DFT results

Li-Ba-Y-Pb compound LiBa2YPb2 (space group P-4m2, #115) by DFT-PBE → magnetic moment 0.00 μ_B/atom
NaBa2O (space group Cmme) by DFT-PBEsol → ratio of the resistivity along the least conductive direction to that along the most conductive 1.62, intrinsic (phonon-limited) resistivity along the easy transport direction at room temperature 24.17 micro-ohm cm, electrical resistivity of a square nanowire 8 nm wide at room temperature 45.9 micro-ohm cm, electron momentum relaxation time at room temperature (Drude model) 31.8 fs, plasma frequency (PBEsol) 2.29 eV, ρ_ph(77 K) from Ziman's resistivity formula 6.09 micro-ohm cm
K2MgPdF6 (potassium magnesium palladium fluoride) (space group C2/m, #12), no spin by rev-vdW-DF2 → volume 15.3 Å³/atom
CdTe (cadmium telluride), at 1 GPa by PBEsol on HSE06 bands with spin–orbit coupling → 300 K electron mobility averaged over x, y and z 1320 cm²/Vs, directionally averaged hole mobility at room temperature 113.4 cm²/Vs [expt.: CdTe (F-43m) at ambient pressure: electron mobility 1050 cm²/(V s) (295 K); CdTe (zinc blende, F-43m) at ambient pressure: hole mobility 100 cm²/(V s) (approximate)]
epsilon-NiIn (space group P6/mmm), double counting: fixed, kelvin: 600 by PBEsol+DMFT at 600 K with a fixed double counting, paramagnetic → energy gap from paramagnetic DMFT 0.0 eV, m*/m_band (DMFT) 1.3, DMFT-calculated electronic heat capacity coefficient per f.u. 2.8 mJ/(mol K²), largest dynamically screened local magnetic moment along a single axis in the paramagnetic phase (DMFT) 0.1 Bohr magnetons, largest equal-time local moment along one axis in DMFT 0.98 Bohr magnetons
Na2Mg2TeO6 (space group C2221, #20) by diffusion Monte Carlo on cohesion (with LDA's fixed nodes, against r2SCAN) → change in cohesive energy on going from DFT to diffusion QMC -0.15 eV atom⁻¹
(10-10) 6H-ZnS surface, 7.7 Å film by DFT (LDA) → computed direct band gap 0.839 eV [expt.: bulk ZnS (6H, P63mc): band gap 3.84 eV]
Ba2PI (space group R-3m) by PET-OMat-S+D3(BJ) (machine-learned potential) (remark: doubtful) → lattice thermal conductivity (κ_xx + κ_yy + κ_zz)/3 at room temperature 1.855 W/(m K), κ_L (⊥ c, 300 K) 2.067 W/(m K), c-axis component of the lattice thermal conductivity tensor at room temperature 1.430 W/(m K), direction-averaged lattice contribution to the thermal conductivity at room temperature with every element isotopically pure 1.858 W/(m K)